At the r²SCAN level, Ag₂BeGeS₄ in I-4 shows a bulk modulus B of 71 GPa.

According to r²SCAN, titanium zinc antimonide (Ti₅ZnSb₂) in I4/mcm has a bulk modulus B of 126 GPa.

At the r²SCAN level, YTaO₂(TeO₃)₂ in Cmce shows a bulk modulus B of 80 GPa.

According to r²SCAN, the Ba-Ag-Zn-Ga compound Ba₂Ag₆ZnGa in R-3m has a bulk modulus B of 54 GPa.

According to r²SCAN, thulium tantalum silicide (Tm₂Ta₃Si₄) in P2₁/c has a bulk modulus B of 163 GPa.

Experiment gives BaSnO3 (cubic, Pm-3m) a bulk modulus of 145.87 GPa (ceramic, 298 K, about 95% dense, derived from measured E and G). According to r²SCAN, BaSnO3 in R-3 has a bulk modulus B of 104 GPa.

According to r2SCAN+rVV10, Sc5SbTe4 in I4/m has a bulk modulus B of 70 GPa.

At the vdW-DF3-opt2 level, bismuth manganese telluride (Bi₂MnTe₄) in R-3m shows a bulk modulus B of 35 GPa.

At the r2SCAN+rVV10 level, NaCHN4·H2O in Pmma shows a bulk modulus B of 30 GPa.

At the r²SCAN level, PuOsB4 in Pbam shows a bulk modulus B of 243 GPa.

According to HSE06, the Sc-Ir-Pb compound ScIr₂Pb in Fm-3m (remark: doubtful: the cell is unstable against strain in DFT) has a bulk modulus B of 180 GPa.

As measured, RbI (Pm-3m) has a bulk modulus of 13.7 GPa (extrapolated to zero pressure, where this structure is unstable, at 300 K, by x-ray diffraction under compression, on a polycrystal). At the r2SCAN+rVV10 level, CsCl-type RbI shows a bulk modulus B of 16 GPa.

According to r²SCAN, Zn3GaAlO6 in R3m has a bulk modulus B of 181 GPa.

According to r²SCAN, the Ta-Mo-Fe compound TaMoFe₄ in P-3m1 has a bulk modulus B of 198 GPa.

At the r²SCAN level, Ca5Au2Cd in I4/mcm shows a bulk modulus B of 35 GPa.

At the r2SCAN+rVV10 level, magnesium cadmium selenide (Mg₃CdSe₄) in P-43m shows a bulk modulus B of 51 GPa.

According to r²SCAN, Y₄SiS₃ in I4/mmm has a bulk modulus B of 89 GPa.

According to MACE-MPA-0 (machine-learned potential), La₆Sc₂SO in Fm-3m has a bulk modulus B of 52 GPa.

According to r²SCAN, gadolinium cobalt germanide (Gd₂CoGe₂) in C2/m has a bulk modulus B of 84 GPa.

According to r²SCAN, scandium ruthenium tin carbide (Sc₂RuSnC) in P4/mmm has a bulk modulus B of 137 GPa.

According to r²SCAN, NaBaSbS₃ in P2₁/c has a bulk modulus B of 31 GPa.

According to r²SCAN, the V-W-Mo compound VW₄Mo₃ in Immm has a bulk modulus B of 288 GPa.

At the r²SCAN level, MgMn2GaGe2 in P4mm shows a bulk modulus B of 68 GPa.

At the r²SCAN level, the Sc-Ni-Pt-Ga compound ScNiPt₄Ga₂ in P4/mmm shows a bulk modulus B of 197 GPa.

According to r²SCAN, vanadium molybdenum carbide (VMo₂C₂) in R-3m has a bulk modulus B of 293 GPa.

According to PET-OMAD-S (machine-learned potential), niobium boride (NbB₄) in P6₃/mmc has a bulk modulus B of 231 GPa.

According to r2SCAN+rVV10, La3P2Se in Immm has a bulk modulus B of 78 GPa.

According to PBEsol, GaGeSb in R-3m has a bulk modulus B of 55 GPa.

At the r²SCAN level, Cu₄SiP₈ in I4₁/a shows a bulk modulus B of 97 GPa.

At the r2SCAN+rVV10 level, skutterudite Ge₃Ir₂S₃ shows a bulk modulus B of 139 GPa.

According to PET-MAD-S 1.6 (machine-learned potential), InGa₄NAs₄ in R3m has a bulk modulus B of 72 GPa.

At the r²SCAN level, the Sc-Nb-Mo compound ScNbMo₄ in F-43m shows a bulk modulus B of 200 GPa.